First-principles data

rhombohedral Y₃MgNi₁₄ [R3m, #160] | r2SCAN | energy above hull (E_hull): 3 meV/atom | cohesive energy of the solid: 4.70 eV/atom | Fermi-level density of states: 0.79 per eV per atom | Sommerfeld constant without mass enhancement: 33.7 mJ/(mol K²) | ρ: 7.63 g/cm3
rhombohedral Sc₄MgRuGa₂ [R-3m, #166] | r2SCAN | energy above hull (E_hull): 38 meV/atom | cohesive energy of the solid: 4.26 eV/atom | Fermi-level density of states: 0.45 per eV per atom | Sommerfeld constant without mass enhancement: 8.56 mJ/(mol K²) | ρ: 4.91 g/cm3
rhombohedral Ac₄N₃ [R-3m, #166] | r2SCAN+rVV10, harmonic, at constant volume | C_V(298 K) from r2SCAN harmonic phonons: 162.4 J/(mol K)
NiRu2Al3 [P4/mmm] | r2SCAN | energy above hull (E_hull): 51 meV/atom | cohesive energy of the solid: 5.40 eV/atom | Fermi-level density of states: 0.51 per eV per atom | Sommerfeld constant without mass enhancement: 7.20 mJ/(mol K²) | ρ: 7.38 g/cm3
cubic Hf₆Cu₇Zn₁₆ [Fm-3m, #225] | r2SCAN | energy above hull (E_hull): 0.0 meV/atom | cohesive energy of the solid: 3.31 eV/atom | Fermi-level density of states: 0.46 per eV per atom | Sommerfeld constant without mass enhancement: 31.3 mJ/(mol K²) | ρ: 10.04 g/cm3 | formation energy per atom including spin-orbit coupling: -0.237 eV/atom
Ca2Ag4ZnAl3 [P-4m2] | r2SCAN | energy above hull (E_hull): 73 meV/atom | cohesive energy of the solid: 3.01 eV/atom | Fermi-level density of states: 0.52 per eV per atom | Sommerfeld constant without mass enhancement: 12.2 mJ/(mol K²) | ρ: 5.29 g/cm3
cubic Au₄Al [P2₁3, #198] | r2SCAN | energy above hull (E_hull): 0.0 meV/atom | cohesive energy of the solid: 3.67 eV/atom | Fermi-level density of states: 0.28 per eV per atom | Sommerfeld constant without mass enhancement: 3.30 mJ/(mol K²) | ρ: 15.93 g/cm3 | formation energy per atom including spin-orbit coupling: -0.222 eV/atom [measured: Au4Al (cubic): density 16.38 g/cm³ (X-ray density from lattice constant)]
cubic CrAu₃ [Pm-3m, #221] | r2SCAN | energy above hull (E_hull): 31 meV/atom | cohesive energy of the solid: 3.50 eV/atom | Fermi-level density of states: 0.32 per eV per atom | Sommerfeld constant without mass enhancement: 3.00 mJ/(mol K²) | ρ: 15.61 g/cm3 | formation energy per atom including spin-orbit coupling: -0.071 eV/atom
orthorhombic Sc₂Au₃Al₅ [Cmc2₁, #36] | r2SCAN | energy above hull (E_hull): 0.0 meV/atom | cohesive energy of the solid: 4.29 eV/atom | Fermi-level density of states: 0.28 per eV per atom | Sommerfeld constant without mass enhancement: 6.6 mJ/(mol K²) | ρ: 7.64 g/cm3 | formation energy per atom including spin-orbit coupling: -0.703 eV/atom
orthorhombic K₂FeC₄O₄ [Fddd, #70] | r2SCAN | entropy of lattice vibrations at 50 K: 45 J/(mol K) | entropy of lattice vibrations at 100 K: 112 J/(mol K) | entropy of lattice vibrations at 200 K: 210 J/(mol K) | entropy of lattice vibrations at 298 K: 283 J/(mol K) | entropy of lattice vibrations at 600 K: 433 J/(mol K) | entropy of lattice vibrations at 1000 K: 559 J/(mol K)
amorphous Co79B21 | r2SCAN (remark: a learned potential made the glass) | S_vib at room temperature: 3.01 k_B per atom | zero-point vibrational energy (ZPVE): 48.9 meV/atom
palmierite-type barium orthovanadate (Ba3V2O8), temperature: 300 | self-consistent phonons (a learned potential corrected by r2SCAN, on DFT's structure as the potential relaxed it when warm) | F_vib(300 K, SCPH, r2SCAN-corrected MLIP): 21.6 meV/atom | vibrational entropy at room temperature from SCPH with an r2SCAN-corrected machine-learning potential: 324 J/(mol K) | temperature above which the structure is dynamically stable by SCPH with a machine-learning potential corrected to r2SCAN: 0.0 K | SCPH anharmonicity σ at room temperature excluding zero-point fluctuations (interatomic potential corrected to the r2SCAN level): 0.21
rhombohedral Cu₄Ti₇S₁₆ [R3m, #160] | r2SCAN | energy above hull (E_hull): 0.0 meV/atom | cohesive energy of the solid: 4.79 eV/atom | Fermi-level density of states: 0.11 per eV per atom | Sommerfeld constant without mass enhancement: 7.0 mJ/(mol K²) | ρ: 3.70 g/cm3
orthorhombic Ca₅ScAu₆ [Cmmm, #65] | r2SCAN | energy above hull (E_hull): 43 meV/atom | cohesive energy of the solid: 3.73 eV/atom | Fermi-level density of states: 0.66 per eV per atom | Sommerfeld constant without mass enhancement: 18.6 mJ/(mol K²) | ρ: 8.71 g/cm3 | formation energy per atom including spin-orbit coupling: -0.827 eV/atom
rhombohedral Bi₃In₃Se₈ [R-3m, #166] | r2SCAN+rVV10 | energy above hull (E_hull): 89 meV/atom | cohesive energy of the solid: 3.12 eV/atom | Fermi-level density of states: 0.21 per eV per atom | Sommerfeld constant without mass enhancement: 7.0 mJ/(mol K²) | ρ: 6.35 g/cm3 | formation energy per atom including spin-orbit coupling: -0.405 eV/atom
tetragonal SnPb [P4/mmm, #123] | PBEsol | isobaric heat capacity C_p at room temperature: 53.08 J/(mol K) | S_298.15: 120.40 J/(mol K)
K6SnBr8 [R-3] | r2SCAN+rVV10 | entropy of lattice vibrations at 50 K: 146 J/(mol K) | entropy of lattice vibrations at 100 K: 338 J/(mol K) | entropy of lattice vibrations at 200 K: 576 J/(mol K) | entropy of lattice vibrations at 298 K: 722 J/(mol K) | entropy of lattice vibrations at 600 K: 981 J/(mol K) | entropy of lattice vibrations at 1000 K: 1172 J/(mol K)
MnPd2 [Pnma] | r2SCAN, harmonic, at constant volume | C_V(298 K) from r2SCAN harmonic phonons: 71.4 J/(mol K)
cubic Co₁₆Al₁₅B [Fm-3m, #225], element: B | r2SCAN, harmonic | ratio of the frequencies just above and just below the lowest phonon gap in r2SCAN (1 for a gapless spectrum): 1.06 | phonon zero-point energy computed with the r2SCAN functional: 52.2 meV/atom | DFT (r2SCAN) vibrational entropy at T = 298 K: 666 J/(mol K) | mean vibration frequency of boron atoms with the r²SCAN meta-GGA: 210 1/cm | r²SCAN average force constant of boron: 29 N/m | one-dimensional root-mean-square displacement of boron at 0 K from r2SCAN: 0.0871 Å
Y2RuZn2 [I4/mmm] | PBEsol+DMFT | γ: 4.015 mJ/(mol K²)
TiAl12 [Im-3] | r2SCAN | energy above hull (E_hull): 80 meV/atom | cohesive energy of the solid: 3.73 eV/atom | Fermi-level density of states: 0.66 per eV per atom | Sommerfeld constant without mass enhancement: 20.4 mJ/(mol K²) | ρ: 2.81 g/cm3
YAP (yttrium orthoaluminate) (YAlO3) | r2SCAN, harmonic, at constant volume | C_V(298 K) from r2SCAN harmonic phonons: 90.0 J/(mol K) [measured: heat capacity 91.3 J/(mol K) (298 K, quoted from Aggarwal et al.)]
Cu2Au3Zn3 [P-62m] | r2SCAN | energy above hull (E_hull): 38 meV/atom | cohesive energy of the solid: 2.95 eV/atom | Fermi-level density of states: 0.27 per eV per atom | Sommerfeld constant without mass enhancement: 5.04 mJ/(mol K²) | ρ: 12.42 g/cm3 | formation energy per atom including spin-orbit coupling: -0.155 eV/atom
monoclinic Cu₈Au₃ [C2/m, #12] | r2SCAN | energy above hull (E_hull): 8 meV/atom | cohesive energy of the solid: 3.80 eV/atom | Fermi-level density of states: 0.28 per eV per atom | Sommerfeld constant without mass enhancement: 7.3 mJ/(mol K²) | ρ: 12.57 g/cm3 | formation energy per atom including spin-orbit coupling: -0.047 eV/atom